Computed values

## Si4C3Ge (I-42m), +0.8% uniaxial strain along [001]
r2SCAN results
V/N: 12.6 Å3/atom

## LaNpO4(OH)2 (P-1)
r2SCAN results
V/N: 13.3 Å3/atom

## InAl2PAs2 (Imm2)
PET-MAD-S 1.6+D3(BJ) (machine-learned potential) results
V/N: 23.4 Å3/atom

## Ba2NbSnO6 (Fm-3m)
r2SCAN+D3(BJ)-ATM results
V/N: 14.8 Å3/atom

## AuGaSSe (I212121)
WC results
V/N: 22.9 Å3/atom

## CaPdRuSi2 (I-4m2)
HISS results
V/N: 16.6 Å3/atom

## ZrTiVSe6 (Cm)
HSE06+D3(BJ) results
V/N: 21.7 Å3/atom

## LiBa2GaO4 (P2_1/m)
r2SCAN results
V/N: 15.5 Å3/atom

## fcc Ar
r2SCAN+rVV10 results
V/N: 34.8 Å3/atom

## W6Fe7 (R-3m)
r2SCAN results
V/N: 13.2 Å3/atom

## Bi2TeI (R-3m), biaxial ε∥ = -0.8%, (0001) plane
rev-vdW-DF2 results
V/N: 37.7 Å3/atom

## Cs2Mn6GeS5 (Fmm2)
HSE06 results
V/N: 29.2 Å3/atom

## ordered SnPbS0.5Se0.5Te (R3m), (2+2) SL
PBEsol results
V/N: 29.0 Å3/atom

## Rh2FeGe (I4/mmm)
r2SCAN results
V/N: 13.5 Å3/atom

## Ba3OTe2 (Pnma)
r2SCAN+rVV10 results
V/N: 36.3 Å3/atom

## Cu6As (P6_3/m)
r2SCAN results
V/N: 12.2 Å3/atom

## Sm2Fe2O3Se2 (I4/mmm)
r2SCAN results
V/N: 16.4 Å3/atom

## MoCoPt2 (P4/mmm)
r2SCAN results
remark: doubtful
V/N: 14.3 Å3/atom

## ScZnAlO4 (R3m)
rVV10 results
V/N: 11.2 Å3/atom

## Mg2ScWS3O3 (P1)
OFR2 results
V/N: 15.5 Å3/atom

## CuInTe2 (R3m)
PBEsol results
V/N: 29.4 Å3/atom
expt.: CuInTe2 (I-42d): volume 29.33 Å³/atom (diffraction)

## Hf3SiO8 (P-43m)
r2SCAN+rVV10 results
V/N: 10.3 Å3/atom

## ScTi4Co5 (P4/mmm)
r2SCAN results
V/N: 13.8 Å3/atom

## alpha-Sr2VO4
r2SCAN results
V/N: 13.1 Å3/atom
expt.: volume 13.22 Å³/atom (diffraction)

## ordered BaPdSi1.5Ge1.5 (C2)
vdW-DF2 results
V/N: 23.6 Å3/atom

## MnZnGa2 (P4/mmm)
r2SCAN results
V/N: 14.7 Å3/atom

## RbAcRhO3 (C2/m)
r2SCAN results
V/N: 17.7 Å3/atom

## rock-salt SrO
LDA results
V/N: 16.3 Å3/atom
expt.: volume 17.19 Å³/atom (298 K, diffraction)

## PbSe (Cm)
r2SCAN+rVV10 results
V/N: 29.7 Å3/atom
expt.: PbSe (Fm-3m): volume 28.45 Å³/atom (120 K, diffraction)

## Ni2Rh4IrPt (P4/mmm)
r2SCAN results
V/N: 13.3 Å3/atom

## C4H14Cl4HgN2 (P2_1/c)
r2SCAN+rVV10 results
V/N: 10.7 Å3/atom
expt.: volume 10.93 Å³/atom (293 K, diffraction)

## CoPdNi3 (Imm2), uniaxial strain ε = +2.4% along [001]
PBEsol results
V/N: 11.4 Å3/atom